Compound	Space group	Functional	Calculated direct band gap deformation potential ∂Eg,dir/∂ln V [eV]	B [GPa]	lab value
orthorhombic Bi2 Te3	Pnma	r²SCAN+rVV10	2.54	21.4	Bi2 Te3 (R-3m): bulk modulus = 28.1 GPa (powder, equation-of-state fit below 3.2 GPa)